Simulation summary

compound & space group & case & theory & remark & result & experiment \\
\hline
orthorhombic Al$_6$CuPt & Pmmm, #47 & neutral V$_{Al}$ center (site 2 of 3), 32-atom cell & r2SCAN meta-GGA & - & density of states N(E) averaged over approximately E$_F$ ± 0.4 eV 0.360 states/eV per atom & - \\
In2GaBi & P4/mmm & - & r2SCAN+rVV10 & - & electronic DOS at the Fermi energy 0.42 per eV per atom & - \\
tetragonal Al$_4$Au$_3$NiLa$_2$ & P-4m2, #115 & - & r2SCAN meta-GGA & - & CIELAB lightness L* 76; redness (a*) -1; b* -1; CIELAB chroma 1 & - \\
Bi2MgO5 & Pbca & F on O's site, site 8c at 0.32 0.17 0.27 & HSE06 hybrid DFT & - & (+/0) CTL above the VBM 1.65 eV; (+/0) CTL below the CBM 0.02 eV & - \\
tetragonal Al$_4$RhNi$_{15}$ & P4/mmm, #123 & - & r2SCAN meta-GGA & - & average Bader volume of Ni 12.5 Å^3; average Bader volume of Rh 14.2 Å^3; average Bader volume of Al 5.0 Å^3 & - \\
R-3m Sb(0001) on I-42d CuBS2(103) & - & - & r2SCAN+rVV10 & - & shortest distance across the interface 2.58 Å; interface dipole (ID) -0.43 eV & - \\
CsRb2AuF4 & Imm2 & - & r2SCAN+D3(BJ) & without LO-TO splitting & top zone-centre optical mode 336 cm^-1 & - \\
orthorhombic SnIn$_5$Mg$_6$ & Cmmm, #65 & - & r2SCAN meta-GGA & - & volume-normalized absorption cross section of a small nanosphere in water (400–700 nm) 6.3 μm²/μm³; volume-normalized absorption cross section of a small nanosphere in water (700–1350 nm) 2.9 μm²/μm³ & - \\
tetragonal Hf$_3$Ba$_4$O$_{10}$ & I4/mmm, #139 & N$_{O}$ center, site 4c at 0 0.5 0 & r2SCAN with HSE06 band edges & - & (+/0) CTL above the VBM 1.49 eV; (+/0) CTL below the CBM 3.70 eV; (0/-) CTL above the VBM 2.07 eV; (0/-) CTL below the CBM 3.12 eV & - \\
orthorhombic C$_6$H$_5$BrN$_2$O$_2$ & Pna2$_1$, #33 & - & r2SCAN+rVV10 & - & electron density-of-states effective mass 9.5 m_e; electron effective density of states (Nc) at room temperature 7.4e+20 cm^-3; E$_{CB2}$ − E$_{CB1}$ 0.00 eV; valence-band hole effective mass 4.7 m_e; valence band DOS mass 7.1 m_e; N$_V$ (300 K) 4.8e+20 cm^-3 & - \\
hexagonal Cu$_6$GeMoS$_8$ & P6$_3$mc, #186 & - & r2SCAN meta-GGA & - & square root of the per-axis mean-square displacement (MSD) of Cu at 298 K 0.113 Å; square root of the per-axis mean-square displacement (MSD) of Ge at 298 K 0.084 Å; square root of the per-axis mean-square displacement (MSD) of Mo at 298 K 0.080 Å; square root of the per-axis mean-square displacement (MSD) of S at 298 K 0.094 Å & - \\
triclinic C$_{26}$H$_{32}$Cl$_2$MnN$_4$O$_2$ & P-1, #2 & - & r2SCAN+rVV10 & - & energy above the ground-state hull 123 meV per atom; E$_{coh}$ 4.80 eV per atom; mass per unit volume 1.54 g/cc & - \\
monoclinic CuNaSi$_6$As$_6$ & P2/m, #10 & bands: hse06, direction: fastest, kelvin: 300, field: 100, length: 50 & ensemble Monte Carlo (on r2SCAN's valleys corrected by HSE06) & - & electron mobility parallel to the electric field (Monte Carlo) 420 cm² V⁻¹ s⁻¹ & - \\
monoclinic lithium platinate & C2/m, #12 & - & r2SCAN meta-GGA & - & cohesion energy calculated with SO coupling 4.31 eV per atom & - \\
tetragonal PbPd$_2$Pr$_2$ & P4/mbm, #127 & - & r2SCAN meta-GGA & - & D(E$_F$) with spin-orbit interaction 0.56 per eV per atom & - \\
(11-20) rhombohedral NiBa$_2$TeO$_6$ surface & R-3m, #166 & top layer 2 O, then Ba$_2$NiTeO$_2$ & r2SCAN+U & - & on-site magnetic moment μ of the outermost Ni atoms 1.60 μB & - \\
sapphire (aluminum(III) oxide) & - & - & rev-vdW-DF2 & - & volume per atom 8.7 Å^3/atom & volume 8.48 Å³/atom (diffraction) \\
Cu(111) [Fm-3m]/BaGeO$_3$(001) [P2$_1$2$_1$2$_1$] & - & - & r2SCAN+rVV10 with HSE06 band edges & this method failed a lab check: a barrier's change between two metals on one substrate & n-type barrier height 1.85 eV; p-type barrier height 3.66 eV & - \\
columbite-(Fe) (ferrous niobate) & - & - & r2SCAN+U & - & ΔE$_f$ -2.72 eV per atom & - \\
PdNb2O6 & C2/c & - & r2SCAN meta-GGA & - & square root of the per-axis mean-square displacement (MSD) of Pd at 298 K 0.080 Å; square root of the per-axis mean-square displacement (MSD) of Nb at 298 K 0.069 Å; square root of the per-axis mean-square displacement (MSD) of O at 298 K 0.087 Å & - \\
monoclinic Sc$_2$Y$_3$S$_7$ & C2/m, #12 & - & r2SCAN meta-GGA & - & occupation n_4d per Y atom 1.8; occupation n_3d per Sc atom 1.7; occupation n_3p per S atom 4.8; centroid of the occupied S 3p PDOS (E$_F$ = 0) -4.39 eV & - \\
tetragonal Sn$_4$PtIr & P4/mmm, #123 & Cu$_{Ir}$ center, 1 in 4 & r2SCAN meta-GGA & - & substitutional energy 1.55 eV & - \\
tetragonal Ga$_4$RuNi$_3$La$_2$ & P-4m2, #115 & - & r2SCAN meta-GGA & - & occupation n_5d per La atom 2.1; centroid of the occupied La 5d PDOS (E$_F$ = 0) -2.64 eV; occupation n_4f per La atom 0.2; centroid of the occupied La 4f PDOS (E$_F$ = 0) -1.61 eV; occupation n_3d per Ni atom 8.9; centroid of the occupied Ni 3d PDOS (E$_F$ = 0) -1.79 eV & - \\
monoclinic MoTmO$_4$F & C2/m, #12 & O$_{i}$ center & r2SCAN with HSE06 band edges & further charges may be stable; 4f levels left out & (2+/+) CTL above the VBM 0.41 eV; (2+/+) CTL below the CBM 4.80 eV; (+/0) CTL above the VBM 1.24 eV; (+/0) CTL below the CBM 3.98 eV; (0/2-) CTL above the VBM 3.08 eV; (0/2-) CTL below the CBM 2.14 eV & - \\
tetragonal In$_2$PdRu & P4/mmm, #123 & - & r2SCAN meta-GGA & - & Ru 4d contribution to N(E$_F$) in states per eV per Ru atom 0.38; Pd 4d contribution to N(E$_F$) in states per eV per Pd atom 0.14; In 5s contribution to N(E$_F$) in states per eV per In atom 0.020; In 5p contribution to N(E$_F$) in states per eV per In atom 0.16 & - \\
BaNb2Al20 & Fd-3m & - & r2SCAN meta-GGA & - & mass per unit volume 3.52 g/cc; energy relative to the most stable decomposition products 65 meV per atom; E$_{coh}$ 3.93 eV per atom; density of states at the Fermi energy 0.30 per eV per atom & - \\
monoclinic Bi$_2$W$_3$O$_{16}$Te$_2$ & C2/c, #15 & at 600 K & r2SCAN meta-GGA & - & κ$_{ph}$ ∥ a 1.1 W/(m·K); κ$_L$ along b 1.1 W/(m·K); lattice thermal conductivity along the c axis 0.97 W/(m·K) & - \\
Yb5Ge4 & Pnma & - & r2SCAN meta-GGA & - & ΔE$_f$ -0.85 eV per atom & - \\
(0001) hexagonal Co$_6$MgP$_4$ surface & P-6m2, #187 & top layer Co$_3$P$_3$, then MgCo$_3$P & r2SCAN meta-GGA & - & electron work function 5.11 eV & - \\
(010) orthorhombic silicon monotelluride surface & Cmc2$_1$, #36 & top layer Te, then Si, from the bulk band edges & r2SCAN+rVV10 & - & E$_{vac}$ − E$_{VBM}$ 4.68 eV & - \\
monoclinic Ir$_2$RuCo$_2$ & C2/m, #12 & - & r2SCAN meta-GGA & - & absolute value of the spin moment μ$_S$ at the Co site (SOC included) 1.79 μB & - \\
cubic neodymium monotelluride & Fm-3m, #225 & - & r2SCAN+rVV10 & 4f moments left out & magnetic moment 0.00 μB per atom & - \\